{"compound": "rhombohedral BiFeO3", "method": "WC", "highest spin moment of any atom [Bohr magnetons]": 3.528, "experimental value": "ordered moment 3.9 μB (for Fe, give or take 0.2, including the spin that spreads onto neighbouring oxygen, at 5 K, by inelastic neutron scattering, on a single crystal)"}
{"compound": "B2 AuZn", "system": "+1% uniaxial strain along [111]", "method": "DFT-PBEsol", "unit-cell edge length a [Å]": 3.133, "volumetric mass density [g/cm³]": 14.17, "mean distance to the closest neighbouring atom [Å]": 2.705, "min. Au–1NN distance [Å]": 2.705, "largest Au–ligand distance in the first coordination shell [Å]": 2.736, "mean strain normal to the load axis [%]": -0.292, "experimental value": "unstrained AuZn (B2, Pm-3m): a = 3.12 Å"}
{"compound": "half-Heusler ScNiSb", "space_group": "F-43m", "method": "PET-OMAD-S (machine-learned potential)", "bulk modulus [GPa]": 108}
{"compound": "LiBaF3", "space_group": "Pm-3m, #221", "method": "HSE06, of the electrons alone, at long wavelengths", "double refraction": 0.000, "optical index n": 1.560, "experimental value": "refractive index 1.544 (at 632.8 nm)"}
{"compound": "K2TiF6", "space_group": "P-3m1, #164", "method": "DFT-HSE06", "E_f [eV/atom]": -3.40}
{"compound": "CoFeF6", "space_group": "P-1, #2", "system": "transition: Curie", "method": "r2SCAN+U fit to orders, Monte Carlo", "T_C from J_ij fitted to energies of spin configurations [K]": 405}
{"compound": "K2PtS2", "space_group": "Immm, #71", "method": "r2SCAN+rVV10", "volumetric mass density [g/cm³]": 4.74, "energy relative to the most stable decomposition products [meV atom⁻¹]": -129, "E_coh per atom [eV/atom]": 3.94}
{"compound": "Mn4Ni3Pt", "space_group": "I4/mmm, #139", "method": "DFT-r2SCAN", "largest local moment [Bohr magnetons]": 3.75, "magnetic polarization J [T]": 0.00, "absolute spin polarisation at the Fermi level [%]": 0.0, "magnetic energy difference ΔE = E_other − E_FM (lowest-energy other order) [meV per magnetic atom]": -35}
{"compound": "Cd4Te3Se", "space_group": "P-43m", "method": "DFT-PBEsol", "volume [Å3/atom]": 32.7}
{"compound": "Al displaced from its lattice site in GaAs at +2.2% strain", "method": "VASP (LDA)", "TDE [eV]": 7.25, "minimum electron energy for atomic displacement [keV]": 82.5, "E_FP [eV]": 4.02, "recombination barrier [eV]": 0.394}
{"compound": "Al2BAs3", "space_group": "I-4m2, #119", "system": "-1.5% biaxial strain in the (110) plane", "method": "PET-MAD-S 1.6 (machine-learned potential)", "volume [Å3/atom]": 19.4}
{"compound": "Mg3MoO6", "space_group": "R3, #146", "method": "DFT-HSE06", "calculated energy gap [eV]": 3.85}
{"compound": "Al2Mo", "space_group": "P4/mmm, #123", "method": "DFT (LDA)", "calculated energy gap [eV]": 0.00, "experimental value": "Al2Mo (phase not stated): band gap 0 eV (metallic, no gap)"}
{"compound": "BaI2F", "space_group": "P4/nmm", "method": "r2SCAN, for the best-conducting or the mean polarisation", "lowest plasmon excitation energy (polarization-averaged or polarized along the best-conducting direction) [eV]": 2.64}
{"compound": "MgCoRhO4", "space_group": "Imma, #74", "system": "temperature: 300", "method": "DFT-r2SCAN", "largest principal value of the r2SCAN BTE lattice thermal conductivity tensor at 300 K [W/mK]": 60.30, "lattice contribution to the thermal conductivity at 300 K (directional average, single isotope per element, r2SCAN + BTE) [W/mK]": 56.11, "four-phonon contribution to the total scattering rate of heat-carrying phonons at 300 K (BTE, r2SCAN) [%]": 2, "thermal-conductivity-weighted median phonon mean free path at 300 K from r2SCAN BTE calculations [nm]": 196.3}
{"compound": "SrHgO2", "space_group": "R-3m, #166", "method": "DFT-r2SCAN", "E_f [eV/atom]": -1.83}